Computed values

compound & space group & case & observed & theory & remark & result \\
\hline
Ba$_{2}$LaCo$_{2}$TaO$_{8}$ & P2/m & - & - & r2SCAN+U & - & formation energy per atom -2.83 eV per atom \\
Pr$_{2}$BiO$_{2}$ & I4/mmm & - & - & r2SCAN & - & number of electrons in occupied 5d states per Pr atom 1.4; E$_{F}$-referenced center of mass of the occupied Pr 5d partial DOS -4.00 eV; number of electrons in occupied 6s states per Bi atom 1.8; E$_{F}$-referenced center of mass of the occupied Bi 6s partial DOS -10.36 eV; number of electrons in occupied 6p states per Bi atom 3.8; E$_{F}$-referenced center of mass of the occupied Bi 6p partial DOS -1.66 eV \\
CoRhSb$_{2}$ & Pmma & - & - & r2SCAN & - & Co-3d N(E$_{F}$) per eV per Co atom 0.72; Rh-4d N(E$_{F}$) per eV per Rh atom 0.42; Sb-5s N(E$_{F}$) per eV per Sb atom 0.035; Sb-5p N(E$_{F}$) per eV per Sb atom 0.28 \\
BaUTiO$_{6}$ & P2$_{1}$/c & - & - & r2SCAN shifted to the HSE06 gap with spin–orbit coupling & - & long-wavelength limit of the optical refractive index n$_{∞}$ 1.99; electronic contribution to the dielectric constant 3.95; index of refraction at 589 nm 2.04; long-wavelength birefringence 0.104; birefringence Δn at 589 nm 0.088; Abbe number V$_{d}$ 24 \\
trigonal CaCd$_{2}$Sb$_{2}$ (0001) with a trigonal Ac$_{2}$O$_{3}$ (0001) overlayer & - & - & - & r2SCAN+rVV10 with HSE06 band edges & - & VBM of Ac$_{2}$O$_{3}$ relative to CaCd$_{2}$Sb$_{2}$ -2.50 eV; CBM of Ac$_{2}$O$_{3}$ relative to CaCd$_{2}$Sb$_{2}$ 1.81 eV \\
Ba$_{6}$Pt$_{2}$Se & R3 & - & - & r2SCAN & - & average volume per atom 46.3 A^3/atom \\
ordered Cs$_{0.5}$Na$_{0.5}$MgSb$_{0.25}$As$_{0.75}$ & I4mm & -2.4% (001) biaxial strain & - & LDA & - & theoretical band gap 0.65 eV \\
Ba2AuTe2F2 & P-4m2 & - & - & r2SCAN+rVV10 & - & ħω_p (intraband, unscreened) 2.33 eV; smallest eigenvalue of the unscreened plasma frequency tensor 0.41 eV; first (lowest) plasmon energy 1.13 eV; transparency window width above the plasmon energy 0.47 eV; solar absorptance α$_{s}$ (opaque) 75 %; visible light transmittance of a 10 nm film 84 % \\
GaAlGe & F$\bar{4}$3m & - & - & r2SCAN & - & wavelength of the dip in reflectivity 700 nm; reflectance at the dip minimum 85 % \\
ordered CaHf$_{0.5}$Zr$_{0.5}$O$_{3}$ & P2$_{1}$/c & - & - & r2SCAN with HSE06 band edges & - & p-type doping limit above the VBM 1.63 eV \\
RbRuS$_{2}$ & C2/c & - & - & r2SCAN+rVV10 & - & effective mass of electrons at an angle of 4° to the crystallographic a axis 1.4 mₑ; electron m* (∥ b) 5.1 mₑ; electron effective mass along a direction 4° from the reciprocal axis c* 6.4 mₑ \\
LiScSe2 & R-3m & - & - & r2SCAN & - & constant-volume specific heat capacity at 298 K 0.448 J/g·K \\
Cs$_{3}$Tl$_{2}$NpF$_{9}$ & P$\bar{3}$m1 & - & - & r2SCAN+U & - & zz component of the Tl electric-field-gradient tensor in its principal axis system -3.87 ×10²¹ V/m²; EFG asymmetry parameter η at the Tl site 0.00 \\
Sr$_{4}$Bi$_{2}$S & Cmce & free holes & - & HSE06 with spin–orbit coupling & - & thermoelectric power at 300 K and a carrier density of 1e+18 cm⁻³ 341 μV/K; thermoelectric power at 300 K and a carrier density of 1e+19 cm⁻³ 170 μV/K; thermoelectric power at 300 K and a carrier density of 1e+20 cm⁻³ 81 μV/K; thermoelectric power at 300 K and a carrier density of 1e+21 cm⁻³ 31 μV/K \\
BaSrAuSb & F$\bar{4}$3m & electrons in the conduction band & - & r2SCAN with spin–orbit coupling & The undoped crystal's own electrons and holes change the coefficient by 10 μV/K or more up to 10¹⁹ per cm³ at 900 K, and the second set's often at heavier doping and lower temperature too. Those values hang on the gap, and on giving electrons and holes the same relaxation time. r2SCAN usually makes a gap too narrow. HSE06 gives these bands a gap of 0.85 eV & peak relaxation-time-normalized power factor at 300 K with S at least 100 μV K⁻¹ in absolute value 25 ×10¹⁰ W/(m K² s) \\
NbC & P6$_{3}$/mmc & - & NbC (Fm-3m): volume 11.16 Å³/atom (diffraction) & HISS & - & average volume per atom 10.9 A^3/atom \\
Li$_{3}$Cr$_{2}$HfS$_{6}$ & C2/m & - & - & r2SCAN & - & Cr-3d N(E$_{F}$) per eV per Cr atom 1.44; Hf-5d N(E$_{F}$) per eV per Hf atom 0.33; S-3p N(E$_{F}$) per eV per S atom 0.23 \\
RuPtCu2Al2 & Fmm2 & - & - & HSE06 & - & formation energy per atom -0.14 eV per atom \\
Sc$_{6}$Cu$_{5}$Au & Cmmm & - & - & r2SCAN & - & reflectance (λ = 450 nm) 28 %; reflectance (λ = 550 nm) 37 %; reflectance (λ = 633 nm) 48 %; reflectance (λ = 650 nm) 50 % \\
C$_{16}$H$_{22}$Cl$_{6}$F$_{2}$N$_{2}$Sn & P$\bar{1}$ & - & - & r2SCAN+rVV10 shifted to the HSE06 gap & - & lowest photon energy with direct absorption coefficient α$_{dir}$ ≥ 1 μm⁻¹ 3.99 eV; theoretical absorption onset energy minus bandgap 0.20 eV; lowest photon energy with direct absorption coefficient α$_{dir}$ ≥ 10 μm⁻¹ 5.23 eV; direct absorption coefficient at 589 nm 0.00 per μm; ideal solar conversion efficiency of a 0.5 micron thick PV cell without phonon-assisted absorption 0.1 % \\
Ca$_{2}$Pd$_{4}$InAs$_{3}$ & P$\bar{4}$m2 & - & - & r2SCAN & - & formation energy per atom -0.77 eV per atom \\
Al$_{3}$N$_{2}$P & P3m1 & strained +3% in shear between [0001] and [11$\bar{2}$0] & - & PBEsol & - & frequency of the lowest Γ-point optical mode (negative values denote imaginary frequencies) 61.56 1/cm \\
Ag$_{2}$MnSiS$_{4}$ & I$\bar{4}$2m & - & - & r2SCAN and HSE06 & signs depend on the cell's orientation & piezoelectric coefficient d$_{14}$ -12.6 pC/N; piezoelectric coefficient d$_{36}$ -11.3 pC/N \\
Mg$_{4}$Au$_{5}$Bi & P4/mmm & - & - & HSE06 & - & theoretical energy gap including spin-orbit interaction 0.00 eV \\
ordered Hf$_{0.5}$Zr$_{0.5}$O$_{2}$ & Pc & La–Al complex (La$_{Zr}$–Al$_{Hf}$), compositionally ordered alloy & - & r2SCAN & Al_Hf–La_Zr(0) can rearrange into a lower defect; the host may rearrange around Al_Hf–La_Zr(0); Al_Hf–La_Zr can rearrange into a lower defect & metastable (-/0) level relative to the valence band maximum 0.80 eV \\
HgNO$_{2}$ & P2$_{1}$/c & - & - & r2SCAN+rVV10 & - & average volume per atom 16.1 A^3/atom \\
C26H32N4O8Zn & P-1 & - & - & r2SCAN+rVV10 & - & K$_{0}$ 19 GPa \\
simmonsite (Na$_{2}$LiAlF$_{6}$) & - & - & volume 10.63 Å³/atom (293 K, diffraction) & r2SCAN & - & average volume per atom 10.3 A^3/atom \\
Al$_{3}$Se$_{2}$S & P3m1 & - & - & rev-vdW-DF2 & - & elastic stiffness coefficient c$_{33}$ 35.48 GPa; elastic stiffness coefficient c$_{44}$ 9.15 GPa; ν (Hill average) 0.248 \\
ordered W$_{0.5}$Mo$_{0.5}$S$_{0.5}$SeTe$_{0.5}$ & P3m1 & +2% (0001) biaxial strain & - & rev-vdW-DF2 & - & average volume per atom 21.6 A^3/atom \\
PbSiP$_{2}$(101) & I$\bar{4}$2d & - & - & r2SCAN+rVV10 & - & γ$_{surf}$ 0.62 J m⁻² \\
LaCu$_{2}$Sb$_{2}$O$_{4}$S$_{2}$ & I4/mmm & - & - & r2SCAN+rVV10 & - & electronic DOS at the Fermi energy 0.26 per eV per atom \\